At the r2SCAN level, Ca2AgAl3 [P63/mmc] (remark: metallic, and in good metals electrons carry most of the heat) shows a bulk-to-shear modulus ratio of 1.32, a longitudinal wave velocity of 5.98 km s⁻¹, a transverse acoustic velocity of 3.67 km s⁻¹, a Debye velocity of 4.05 km s⁻¹, a T_Debye of 437 K and a minimum phonon thermal conductivity of 0.97 W/mK.
According to r2SCAN+U, Fe1 Mg1 Mo3 O14 V1 [P2_1, #4] has a bulk-to-shear modulus ratio of 2.15, a longitudinal wave velocity of 5.13 km s⁻¹, a transverse acoustic velocity of 2.75 km s⁻¹, a Debye velocity of 3.07 km s⁻¹, a T_Debye of 373 K and a minimum phonon thermal conductivity of 0.98 W/mK.
At the r2SCAN+rVV10 level, C7H6N4Zn [C2/c, #15] shows a bulk-to-shear modulus ratio of 3.55, a longitudinal wave velocity of 3.97 km s⁻¹, a transverse acoustic velocity of 1.80 km s⁻¹, a Debye velocity of 2.03 km s⁻¹, a T_Debye of 266 K and a minimum phonon thermal conductivity of 0.82 W/mK.
According to r2SCAN, Ca1 O4 Ru1 [I4_1/amd, #141] has a bulk-to-shear modulus ratio of 3.02, a longitudinal wave velocity of 5.36 km s⁻¹, a transverse acoustic velocity of 2.57 km s⁻¹, a Debye velocity of 2.89 km s⁻¹, a T_Debye of 351 K and a minimum phonon thermal conductivity of 0.97 W/mK.
At the r2SCAN level, Bi1 O6 Sr2 Ta1 [C2/m, #12] shows a bulk-to-shear modulus ratio of 2.60, a longitudinal wave velocity of 5.32 km s⁻¹, a transverse acoustic velocity of 2.68 km s⁻¹, a Debye velocity of 3.01 km s⁻¹, a T_Debye of 365 K and a minimum phonon thermal conductivity of 0.99 W/mK.
According to r2SCAN+U, Ba1 Dy2 Mn1 O5 [Pnma, #62] has a bulk-to-shear modulus ratio of 2.00, a longitudinal wave velocity of 5.37 km s⁻¹, a transverse acoustic velocity of 2.94 km s⁻¹, a Debye velocity of 3.27 km s⁻¹, a T_Debye of 403 K and a minimum phonon thermal conductivity of 1.1 W/mK.
At the r2SCAN level, Y2Mg3Co2 [Cmmm] (remark: metallic, and in good metals electrons carry most of the heat) shows a bulk-to-shear modulus ratio of 1.78, a longitudinal wave velocity of 4.78 km s⁻¹, a transverse acoustic velocity of 2.71 km s⁻¹, a Debye velocity of 3.01 km s⁻¹, a T_Debye of 319 K and a minimum phonon thermal conductivity of 0.72 W/mK.
At the r2SCAN level, Ca1 Ga1 Mg1 Pt1 [Amm2, #38] (remark: metallic, and in good metals electrons carry most of the heat) shows a bulk-to-shear modulus ratio of 2.17, a longitudinal wave velocity of 3.88 km s⁻¹, a transverse acoustic velocity of 2.07 km s⁻¹, a Debye velocity of 2.31 km s⁻¹, a T_Debye of 251 K and a minimum phonon thermal conductivity of 0.59 W/mK.
According to r2SCAN+rVV10, Te [Pm-3m] (remark: metallic, and in good metals electrons carry most of the heat) has a bulk-to-shear modulus ratio of 6.75, a longitudinal wave velocity of 3.22 km s⁻¹, a transverse acoustic velocity of 1.13 km s⁻¹, a Debye velocity of 1.29 km s⁻¹, a T_Debye of 121 K and a minimum phonon thermal conductivity of 0.30 W/mK. Measurements on Te (P3121) find a Debye temperature of 153 K (low temperature limit). Measurements on Te (P3221) find a transverse speed of sound of 1.41 km/s (polycrystal, 98% dense, ultrasonic pulse-echo). Measurements on Te (hexagonal, P3121) find a longitudinal speed of sound of 2610 m/s (293 K).
According to r2SCAN, ordered NiGa0.75Al0.25 [R3, #146] (remark: metallic, and in good metals electrons carry most of the heat) has a bulk-to-shear modulus ratio of 2.22, a longitudinal wave velocity of 5.77 km s⁻¹, a transverse acoustic velocity of 3.06 km s⁻¹, a Debye velocity of 3.42 km s⁻¹, a T_Debye of 443 K and a minimum phonon thermal conductivity of 1.3 W/mK.
According to r2SCAN, Ga1 Sn3 Sr4 [Pmm2, #25] (remark: metallic, and in good metals electrons carry most of the heat) has a bulk-to-shear modulus ratio of 1.41, a longitudinal wave velocity of 3.84 km s⁻¹, a transverse acoustic velocity of 2.32 km s⁻¹, a Debye velocity of 2.56 km s⁻¹, a T_Debye of 236 K and a minimum phonon thermal conductivity of 0.45 W/mK.
At the r2SCAN level, Ca2MoO5 [C2] shows a bulk-to-shear modulus ratio of 2.58, a longitudinal wave velocity of 5.86 km s⁻¹, a transverse acoustic velocity of 2.96 km s⁻¹, a Debye velocity of 3.32 km s⁻¹, a T_Debye of 401 K and a minimum phonon thermal conductivity of 1.1 W/mK.
At the r2SCAN+rVV10 level, ordered Mg0.2Cd0.8S [I-4, #82] shows a bulk-to-shear modulus ratio of 3.70, a longitudinal wave velocity of 4.44 km s⁻¹, a transverse acoustic velocity of 1.98 km s⁻¹, a Debye velocity of 2.24 km s⁻¹, a T_Debye of 229 K and a minimum phonon thermal conductivity of 0.55 W/mK.
At the r2SCAN level, V2RhIr5 [Amm2] (remark: metallic, and in good metals electrons carry most of the heat) shows a bulk-to-shear modulus ratio of 1.77, a longitudinal wave velocity of 5.80 km s⁻¹, a transverse acoustic velocity of 3.29 km s⁻¹, a Debye velocity of 3.66 km s⁻¹, a T_Debye of 455 K and a minimum phonon thermal conductivity of 1.2 W/mK.
According to r2SCAN+rVV10, C13H12N2O3 [P-1] has a bulk-to-shear modulus ratio of 2.15, a longitudinal wave velocity of 3.93 km s⁻¹, a transverse acoustic velocity of 2.11 km s⁻¹, a Debye velocity of 2.35 km s⁻¹, a T_Debye of 338 K and a minimum phonon thermal conductivity of 1.1 W/mK.
At the r2SCAN level, olivine-type Mn2SiS4 shows a bulk-to-shear modulus ratio of 1.96, a longitudinal wave velocity of 5.67 km s⁻¹, a transverse acoustic velocity of 3.12 km s⁻¹, a Debye velocity of 3.48 km s⁻¹, a T_Debye of 384 K and a minimum phonon thermal conductivity of 0.91 W/mK.
At the r2SCAN level, zinc-blende BeS [F-43m] shows a bulk-to-shear modulus ratio of 1.39, a longitudinal wave velocity of 8.98 km s⁻¹, a transverse acoustic velocity of 5.44 km s⁻¹, a Debye velocity of 6.01 km s⁻¹, a T_Debye of 736 K and a minimum phonon thermal conductivity of 1.9 W/mK.
According to r2SCAN, As4 Ni1 Ru3 [Pm, #6] (remark: metallic, and in good metals electrons carry most of the heat) has a bulk-to-shear modulus ratio of 2.19, a longitudinal wave velocity of 5.57 km s⁻¹, a transverse acoustic velocity of 2.97 km s⁻¹, a Debye velocity of 3.31 km s⁻¹, a T_Debye of 400 K and a minimum phonon thermal conductivity of 1.1 W/mK.
According to r2SCAN, Hf4 Ni4 Si7 [I4/mmm, #139] (remark: metallic, and in good metals electrons carry most of the heat) has a bulk-to-shear modulus ratio of 1.64, a longitudinal wave velocity of 6.02 km s⁻¹, a transverse acoustic velocity of 3.49 km s⁻¹, a Debye velocity of 3.87 km s⁻¹, a T_Debye of 480 K and a minimum phonon thermal conductivity of 1.3 W/mK.
According to r2SCAN, Pt1 Rh6 Ru1 [P4/mmm, #123] (remark: metallic, and in good metals electrons carry most of the heat) has a bulk-to-shear modulus ratio of 1.77, a longitudinal wave velocity of 6.08 km s⁻¹, a transverse acoustic velocity of 3.45 km s⁻¹, a Debye velocity of 3.84 km s⁻¹, a T_Debye of 476 K and a minimum phonon thermal conductivity of 1.3 W/mK.
According to r2SCAN, Fe2 Ge3 Mn1 [Cmmm, #65] (remark: metallic, and in good metals electrons carry most of the heat) has a bulk-to-shear modulus ratio of 1.47, a longitudinal wave velocity of 5.28 km s⁻¹, a transverse acoustic velocity of 3.16 km s⁻¹, a Debye velocity of 3.49 km s⁻¹, a T_Debye of 424 K and a minimum phonon thermal conductivity of 1.1 W/mK.
According to r2SCAN, P1 Si6 V10 [P-31m, #162] (remark: metallic, and in good metals electrons carry most of the heat) has a bulk-to-shear modulus ratio of 1.49, a longitudinal wave velocity of 8.38 km s⁻¹, a transverse acoustic velocity of 4.99 km s⁻¹, a Debye velocity of 5.52 km s⁻¹, a T_Debye of 701 K and a minimum phonon thermal conductivity of 1.9 W/mK.
At the r2SCAN+U level, CoPtF6 [R-3] shows a bulk-to-shear modulus ratio of 1.57, a longitudinal wave velocity of 3.55 km s⁻¹, a transverse acoustic velocity of 2.08 km s⁻¹, a Debye velocity of 2.31 km s⁻¹, a T_Debye of 297 K and a minimum phonon thermal conductivity of 0.80 W/mK.
At the r2SCAN+rVV10 level, As1 K1 S5 Sn1 [Pbam, #55] shows a bulk-to-shear modulus ratio of 2.45, a longitudinal wave velocity of 3.23 km s⁻¹, a transverse acoustic velocity of 1.66 km s⁻¹, a Debye velocity of 1.86 km s⁻¹, a T_Debye of 187 K and a minimum phonon thermal conductivity of 0.42 W/mK.